First-principles data

According to r2SCAN meta-GGA, Pt₄MgY (F4̄3m) has a small-sphere absorption in water over the 400–700 nm range of 15 μm²/μm³ and a small-sphere absorption in water over the 700–1350 nm range of 5.5 μm²/μm³.
According to r²SCAN+D3(BJ), SnHf₂S₃Se₃ (P3m1) (-3% biaxial strain in the (0001) plane) has a strain energy per atom of 22.78 meV per atom and an average in-plane stress (tensile positive) of -5.339 GPa.
According to r2SCAN meta-GGA, InTi₂HfN (P4/mmm) has a worst-axis ρ0λ of 35.2 ×10⁻¹⁶ Ω m².
At the r2SCAN meta-GGA level, Pd₂LaSi₂ (I4/mmm) shows an Eliashberg coupling constant λ of 0.41, a relative contribution of the three lowest phonon branches to λ of 36 %, a superconducting transition temperature of 0.32 K, a Tc (anisotropic) of 0.45 K, a McMillan Tc of 0.37 K and a Tc^AD of 0.38 K. As measured, Pd2LaSi2 (I4/mmm) has a superconducting temperature of 0.39 K.
At the r2SCAN meta-GGA level, AgPt₂Mg₃ (P4/mmm) shows a L* value of 86, an a* coordinate in CIELAB color space of 3, a yellowness (b*) of 5 and a CIELAB chroma C* of 6.
At the r²SCAN+rVV10 with HSE06 band edges level, the Ir₂Si (001)/CaF₂ (110) interface (remark: this method failed a lab check: a barrier's change between two metals on one substrate) shows an electron Schottky barrier of 4.16 eV and a hole Schottky barrier of 5.33 eV.
At the r²SCAN+SOC level, PbTlI₂Cl (Cmcm) shows an energy separation of the spin-split valence bands of 0.00 meV, a valence-band spin-splitting coefficient α of 0.00 eV Å, a spin-splitting energy ΔE (CB) of 0.00 meV and a conduction band spin splitting parameter αc of 0.00 eV Å.
According to DD-RSH-CAM, P_Si in cubic perovskite strontium metasilicate has a (−1/+1) transition level above the valence band of 4.53 eV and a (−1/+1) transition level below the conduction band of 1.61 eV.
At the SCAN+rVV10 level, Cu₆WTi₂ (P6/mmm) (at 4.5 GPa) shows a density of states within about 0.2 eV of the Fermi energy of 0.317 states/eV per atom.
According to r²SCAN+SOC, n-type carriers in As₂SO₆ (P2₁2₁2) has a S (900 K, doping 1e+18 cm⁻³) of -816 μV/K, a S (900 K, doping 1e+19 cm⁻³) of -618 μV/K, a S (900 K, doping 1e+20 cm⁻³) of -420 μV/K and a S (900 K, doping 1e+21 cm⁻³) of -229 μV/K.
According to r2SCAN meta-GGA, Tl3ReClF6 (P4/mbm) has an E_VBM − E_VBM(opposite spin) of 1.22 eV and an absolute difference between majority- and minority-spin CBM energies of 0.04 eV.
According to optB88-vdW, Ge₅C₃ (Cm) (+2% biaxial strain in the (001) plane, other dimensions held) has a calculated band gap of 0.00 eV.
At the HSE06+SOC level, mobile holes (h⁺) in MoNa₃O₃F₃ (R3) (remark: The holes are so heavy that they may hop rather than move in bands, which the calculation assumes) shows a S (900 K, doping 1e+18 cm⁻³) of 872 μV/K, a S (900 K, doping 1e+19 cm⁻³) of 674 μV/K, a S (900 K, doping 1e+20 cm⁻³) of 475 μV/K and a S (900 K, doping 1e+21 cm⁻³) of 276 μV/K.
At the HSE06 hybrid DFT level, Al₃AgAs₂Te₂ (P4̄m2) shows an optical dielectric constant of 7.74, a refractive index n of 2.78, a birefringence magnitude of 0.054, a R (below Eg) of 0.222 and an electronic polarisability of 34.7 Å³ per formula unit.
According to r2SCAN meta-GGA, Ir₃HoB₂ (P6/mmm) has a L* value of 80, an a* coordinate in CIELAB color space of -3, a yellowness (b*) of 9 and a CIELAB chroma C* of 10.
According to HSE06 hybrid DFT, MnCr₂ (Cmcm) has a density of states within about 0.2 eV of the Fermi energy of 0.688 states/eV per atom.
According to r2SCAN meta-GGA, Nb4CAs2 (Pbam) has a real dielectric function ε1(633 nm) of 1.8 and an imaginary permittivity ε″ at 633 nm of 22.
According to HSE06 hybrid DFT, In₂Ti₆N (111) (Fm3̄m) (4.8 Å film) has a calculated band gap of 0.00 eV.
According to r²SCAN+DMFT at 600 K with U = 4.6 eV and a fixed double counting, paramagnetic, AuPtTi₆ (Pm3̄) (u: 4.6, double counting: fixed, bands: r2scan, kelvin: 600) has a PM-state E_gap (DMFT) of 0.0 eV, a DFT+DMFT mass enhancement factor of 1.24, a Sommerfeld constant per formula unit calculated within DMFT of 22.6 mJ/(mol K²), a DMFT long-time local moment along one axis in the paramagnetic state, maximum over sites of 0.18 μB and a largest instantaneous local magnetic moment along one axis from DMFT of 1.627 μB.
According to HSE06 hybrid DFT, Ga₂AgRhLa (100) (P4/nmm) (6.5 Å film) has a vacuum work function of 3.63 eV.
At the r2SCAN meta-GGA level, GaFe (R3̄m) shows a saturation magnetization of 1.03 T and a spin polarisation at the Fermi level of -64 %.
According to r2SCAN meta-GGA, FeNa₃S₃ (P2₁/c) has an n-type DOS effective mass of 18 m0, a NC (300 K) of 1.9e+21 cm⁻³, an energy separation to the next conduction band of the same spin of 0.00 eV, a hole eff. mass of 3.5 m0, a hole DOS mass mdh of 3.2 m0 and a NV (300 K) of 1.4e+20 cm⁻³.
According to r2SCAN meta-GGA, Ga₄InAu₃La₂ (P4̄m2) has a bulk modulus B of 94 GPa.
At the r²SCAN+U level, MnMgLa₂O₆ (R3̄) shows a mh (∥ ab) of 4.8 m0 and an effective hole mass along the crystallographic c axis of 1.9 m0.
According to GGA-PBEsol, YScO3 (Pnma) has a volume of 12.1 Å³/atom.
At the r²SCAN+rVV10 level, BiAu₂Cs₄Sb (Amm2) (at 300 K) shows a phonon frequency at which cumulative κ_lat reaches 50% of the total of 17 cm^-1 and a phonon frequency at which cumulative κ_lat reaches 90% of the total of 59 cm^-1.
At the r2SCAN meta-GGA level, Ba6Ga2O3N4 (P-1) shows a calculated density of 5.71 g/cc, a decomposition energy ΔEd (compound minus competing phases) of 116 meV per atom and an energy of cohesion of 4.44 eV atom⁻¹.
At the r²SCAN+rVV10 level, SnZrMgO₄ (P1̄) shows a volume of 15.2 Å³/atom.
At the r²SCAN+U shifted to the HSE06 gap level, FeLa₂CaO₆ (P1̄) shows a n(589 nm) at 28° from c of 2.25, a refractive index at 589 nm for light polarized at 44° to a of 2.29 and a 589 nm refractive index along an indicatrix axis inclined at 53° to b of 2.31.
At the r2SCAN meta-GGA level, Nb4VSn2 (R-3m) shows a θCW of 629 K.
According to r2SCAN meta-GGA, LaRh3Sn2 (Imma) has a L* value of 76, an a* coordinate in CIELAB color space of 5, a yellowness (b*) of 8 and a CIELAB chroma C* of 9.
At the r2SCAN meta-GGA level, Ba3Mn2S7 (I4/mmm) shows a mean on-site force constant Φii of Ba of 57 N/m, a mean on-site force constant Φii of Mn of 99 N/m and a mean on-site force constant Φii of S of 64 N/m.